Simulation summary

At the r²SCAN+rVV10 level, C₁₈H₁₄F₄I₂N₄ [C2/m] shows an average volume per atom of 10.7 Å³/atom. When C18H14F4I2N4 (C2/m) is measured, the volume is 11.67 Å³/atom (296 K, diffraction).
According to r²SCAN+rVV10, a BiInS₂(01-12) slab [P-3m1] has a surface energy per unit area of 0.21 J/m².
At the DFT (PBEsol) level, TaCu [P4/nmm] shows a lowest ω_opt(Γ) (< 0 if imaginary) of 107.3 1/cm.
According to DFT (r2SCAN), BaIrInSn [R3m] (remark: metallic, and in good metals electrons carry most of the heat) has a K/G of 2.37, a longitudinal acoustic velocity of 3.42 km/s, a shear-wave speed cs of 1.78 km/s, an average elastic wave velocity vm of 1.99 km/s, a Debye temperature of 194 K and a glass limit of κ_lat of 0.42 W/m·K.
According to hybrid DFT (HSE06), WMo₂Br₁₂ [P-31m] has a size of the largest magnetic moment inside any molybdenum atomic sphere of 2.21 μB.
According to RPBE, zirconium tin carbide MAX phase [P6₃/mmc] has a unit-cell edge length a of 3.393 Å and a c-axis lattice parameter of 14.845 Å. When it is measured, a = 3.358, c = 14.57 Å (211 MAX phase).
At the hybrid DFT (HSE06) level, InHCl [I4/mmm] shows a computed VBM–CBM gap of 3.47 eV.
According to r²SCAN + spin-orbit coupling, monoclinic Cu₂SiS₃ [Cc] has a Seebeck coefficient α at 900 K without doping of -336 μV K⁻¹.
At the hybrid DFT (HSE06) level, indium monoxide [I4/mmm] shows a computed minimum direct energy gap of 1.72 eV.
According to r²SCAN+rVV10, TlB₄N₄ [P2/m] has a computed VBM–CBM gap of 0.00 eV.
At the DFT (r2SCAN) level, Zn₂SiS₄ [I-42m] (at 600 K) shows a lattice thermal conductivity (kL) of 5.9 W/m·K, an isotopically pure lattice thermal conductivity of 6.0 W/m·K, a phonon thermal conductivity κph in grains of size 100 nm of 3.2 W/m·K, a lattice thermal diffusivity of 3.1 mm²/s, an isochoric heat capacity Cv of 1.92 MJ/(m³ K) and an anharmonic linewidth/frequency (heat-capacity-weighted, %) of 3.5.
At the hybrid DFT (HSE06) level, S on O's site next to interstitial K in α-quartz SiO2 [P3221] (remark: the host may rearrange around S_O–K_i(0); the host may rearrange around S_O–K_i(-1)) shows a metastable charge-state transition level (0/-) referenced to the VBM of 5.41 eV and a metastable charge-state transition level (0/-) under the CBM of 2.38 eV.
According to r²SCAN+rVV10 shifted to the HSE06 gap, Rb₂CdI₂Cl₂ [Ama2] has a refractive index n along [100] at λ = 589 nm of 1.85, a b-axis refractive index at 589 nm of 1.77 and a c-axis refractive index at 589 nm of 1.82.
According to r²SCAN+rVV10, BaTeS₃ [Pna2₁] has a K/G of 2.01, a longitudinal acoustic velocity of 3.42 km/s, a shear-wave speed cs of 1.87 km/s, an average elastic wave velocity vm of 2.08 km/s, a Debye temperature of 203 K and a glass limit of κ_lat of 0.43 W/m·K.
At the DFT (r2SCAN) level, CsIn₃Br₄ [Cmmm] shows an average volume per atom of 39.5 Å³/atom.
At the DFT (r2SCAN) level, MgHfPt4Zn2 [P4/mmm] shows a real permittivity ε′ at 633 nm of -3.0 and an ε2 at 633 nm of 16.
At the DFT (r2SCAN) level, Hg₂PaF₆ [P-31m] shows a plasma frequency ωp of 2.86 eV, an rms band velocity at the Fermi level of 8.87 ×10⁵ m/s, a resistivity–mean free path product (ρλ) of 53.1 ×10⁻¹⁶ Ω m², a ħω_p,min of 0.21 eV, a ħω_p (max) of 3.50 eV and a resistivity × MFP along the best axis of 35.4 ×10⁻¹⁶ Ω m².
According to DFT (r2SCAN), FLiBe [R-3] (at 600 K) has a cubic anharmonic force as a percentage of the harmonic force at classical thermal displacements of 30, a % of heat-carrying phonon scattering from 4ph processes of 31 and a tunnelling contribution as a percentage of thermal conductivity of 46.
At the DFT (r2SCAN) level, NaMnP [P4/nmm] (at 300 K) shows a cubic anharmonic force as a percentage of the harmonic force at classical thermal displacements of 19, a % of heat-carrying phonon scattering from 4ph processes of 8 and a tunnelling contribution as a percentage of thermal conductivity of 2.
According to DFT (r2SCAN), MnCoCuZn [F-43m] has an Im ε_inter at ħω = 0.5 eV of 7.5, an Im ε_inter at ħω = 0.75 eV of 10, an Im ε_inter at ħω = 1 eV of 16, an Im ε_inter at ħω = 1.25 eV of 18, an Im ε_inter at ħω = 1.5 eV of 25 and an Im ε_inter at ħω = 2 eV of 15.
According to DFT (r2SCAN), Y₃Mn₄Ge₄ [Immm] has a net magnetic moment μ of 0.00 μB/atom.
According to DFT (r2SCAN), the (10-1) surface of Ti6C3N2 [C2/m] (ending in Ti over Ti4C3N2) has a surface energy per unit area of 1.94 J/m².
According to DFT (LDA), CsKTlTaSe₄ [I222] (remark: doubtful: it includes the strain energy of another functional's geometry) has an E_form of -0.87 eV atom⁻¹.
According to DFT (r2SCAN), Pd₄BBi [C2/c] has an elastic modulus c44 of 47.6 GPa, an elastic modulus c55 of 36.9 GPa, an elastic modulus c66 of 42.6 GPa, an elastic modulus c15 of -0.7 GPa, an elastic modulus c25 of 3.8 GPa and an elastic modulus c35 of -3.7 GPa.